{"compound": "yttrium silver selenide (YAgSe2)", "space_group": "P3m1", "method": "DFT (r2SCAN)", "heat of formation [eV per atom]": -1.42}
{"compound": "hexagonal LiO", "system": "biaxially strained by +1.5% in the (11-20) plane", "expt.": "unstrained LiO (P63/mmc): optical gap = 3.0 eV (powder, 295 K, UV/Vis diffuse reflectance)", "method": "GW (G0W0 from PBE)", "calculated bandgap [eV]": 5.21}
{"compound": "NaMgHg2 intermetallic", "space_group": "Fm-3m", "method": "DFT (r2SCAN)", "electrical resistivity of a square nanowire 8 nm wide at 300 K (r2SCAN) [micro-ohm cm]": 22.1}
{"compound": "Ru2RhNi intermetallic", "space_group": "P3m1", "method": "DFT (r2SCAN)", "resistivity–mean free path product in the basal plane [10⁻¹⁶ Ω m²]": 5.438, "product of resistivity and electron mean free path along the c direction [10⁻¹⁶ Ω m²]": 6.072}
{"compound": "WZ InP", "expt.": "InP (F-43m): bulk modulus = 72.9 GPa", "method": "DFT (PBEsol)", "K0 [GPa]": 67}
{"compound": "Ga2NP", "space_group": "Pmc21", "method": "DFT (PBEsol)", "lowest zone-centre optic mode frequency (negative when imaginary) [cm-1]": 91.52, "mean phonon thermal conductivity κph at a temperature of 300 K [W/m·K]": 55.29, "average κL at 300 K (isotopically pure) [W/m·K]": 57.06}
{"compound": "Li2Ir", "space_group": "P-3m1", "method": "DFT (r2SCAN)", "G [GPa]": 26, "Young's modulus E [GPa]": 71}
{"compound": "hcp Cd", "system": "biaxially strained by -0.75% in the (10-10) plane", "method": "RPBE+D3", "remark": "doubtful", "density of states N(E) averaged over approximately EF ± 0.2 eV [states/eV per atom]": 0.295, "energy difference ΔE with respect to the unstrained lattice [meV atom⁻¹]": 1.079}
{"compound": "D022 Al3Nb", "space_group": "I4/mmm", "method": "DFT (PBEsol)", "Debye temperature derived from elastic moduli [K]": 641.8}
{"compound": "zincblende InSb", "space_group": "F-43m", "expt.": "volume = 33.85 Å³/atom (diffraction)", "method": "DFT (PBE)", "atomic volume [Å³ per atom]": 36.5}
{"compound": "WPt2 intermetallic", "space_group": "Immm", "method": "DFT (PBEsol)", "magnetic moment per atom [μ_B/atom]": 0.00}
{"compound": "lanthanum chromium oxide (La2CrO5)", "space_group": "Pnma", "method": "r2SCAN+U", "ρ_calc [g/cm³]": 5.62}
{"compound": "ZrAg intermetallic", "space_group": "P4/nmm", "system": "with the lattice vectors of TiAg", "method": "DFT (r2SCAN)", "density of states N(E) averaged over approximately EF ± 0.2 eV [states/eV per atom]": 0.518, "average Fermi velocity [10⁵ m/s]": 4.344}
{"compound": "Zr3Re2", "space_group": "I4/mmm", "method": "DFT (r2SCAN)", "ρ_calc [g/cm³]": 11.24, "energy relative to competing phases [meV atom⁻¹]": 65, "total DOS at the Fermi energy [per eV per atom]": 0.74}
{"compound": "wurtzite SiC", "system": "biaxially strained by -1% in the (10-10) plane", "method": "PET-OMat-S+D3(BJ) (machine-learned potential)", "energy difference ΔE with respect to the unstrained lattice [meV atom⁻¹]": 3.580, "⟨σ∥⟩ (tension positive) [GPa]": -5.688}
{"compound": "TaRhCo2 intermetallic", "space_group": "P4/mmm", "method": "DFT (PBEsol)", "K0 [GPa]": 278}
{"compound": "IrRhPt2 intermetallic", "space_group": "P3m1", "system": "with the lattice vectors of IrRhAl2", "method": "DFT (PBEsol)", "phonon-limited in-plane resistivity ρab at 300 K [micro-ohm cm]": 18.78, "300 K lattice-scattering resistivity along c [micro-ohm cm]": 26.95, "EPC constant λ": 0.656, "mean free path le of conduction electrons at 300 K [nm]": 3.156}
{"compound": "calcium nickel germanide (CaNi3Ge2)", "space_group": "P6/mmm", "method": "DFT (r2SCAN)", "magnetic moment per atom [μ_B/atom]": 0.00}
{"compound": "thallium bismuth sulfide (TlBiS2)", "space_group": "R-3m", "method": "optB86b-vdW", "ρ_calc [g/cm³]": 7.36, "energy relative to competing phases [meV atom⁻¹]": -33}
{"compound": "SnSi3CGe3", "space_group": "Cm", "system": "+2% uniaxial strain along [100]", "method": "DFT (PBEsol)", "energy difference ΔE with respect to the unstrained lattice [meV atom⁻¹]": 3.432, "applied uniaxial stress (σ > 0 for tension) [GPa]": 2.764}
{"compound": "CaBe2P2", "space_group": "P-3m1", "method": "optB88-vdW", "heat of formation [eV per atom]": -0.86}
{"compound": "cerium uranium oxide (CeU2O6)", "space_group": "I4/mmm", "method": "r2SCAN+U", "ρ_calc [g/cm³]": 9.65, "energy relative to competing phases [meV atom⁻¹]": 12, "total DOS at the Fermi energy [per eV per atom]": 0.31}
{"compound": "CoPtNi intermetallic", "space_group": "P3m1", "method": "DFT (PBEsol)", "ρ_calc [g/cm³]": 14.06, "mean distance to the closest neighbouring atom [Å]": 2.485, "cell parameter a [Å]": 2.623, "unit-cell parameter c [Å]": 6.199, "average distance between Pt and its 12 nearest neighbours [Å]": 2.630}
{"compound": "NaCs2SbF6", "space_group": "Fm-3m", "method": "DFT (r2SCAN)", "ρ_calc [g/cm³]": 4.66, "energy relative to competing phases [meV atom⁻¹]": 64, "cohesive energy [eV per atom]": 3.82}
{"compound": "AuBe2 intermetallic", "space_group": "I4/mmm", "method": "DFT (r2SCAN)", "calculated bandgap [eV]": 0.00}
{"compound": "ilmenite-type NbNaO3", "space_group": "R-3", "method": "DFT (r2SCAN)", "ion-clamped dielectric constant": 3.74, "lowest optical phonon frequency at Γ [cm-1]": 166, "max. Gamma-point phonon frequency (incl. LO/TO splitting) [cm-1]": 812}
{"compound": "KSnP", "space_group": "P63mc", "method": "DFT (PBEsol)", "remark": "doubtful", "orientationally averaged electronic relative permittivity εr,∞": 9.210, "orientationally averaged refractive index in the long-wavelength limit": 3.035}
{"compound": "tetragonal LaC2", "space_group": "I4/mmm", "expt.": "formation enthalpy = -17 kcal/mol, or -0.246 eV/atom (298 K)", "method": "PET-OMAD-S (machine-learned potential)", "heat of formation [eV per atom]": 0.05}
{"compound": "RbFeBr3", "space_group": "P63/mmc", "method": "r2SCAN+rVV10", "heat of formation [eV per atom]": -1.25}
{"compound": "lanthanum copper aluminum oxide (LaCu3Al4O12)", "space_group": "Im-3", "method": "DFT (r2SCAN)", "calculated Eg (direct) [eV]": 1.46}
{"compound": "h-BN", "space_group": "P63/mmc", "system": "+2.4% biaxial strain in the (0001) plane, other dimensions held", "method": "vdW-DF-cx", "remark": "doubtful", "hole effective mass (harmonic mean over directions) [m_e]": 0.909}
{"compound": "scandium gallium nitride (ScGaN2)", "space_group": "P3m1", "method": "PET-OMat-S (machine-learned potential)", "atomic volume [Å³ per atom]": 13.2}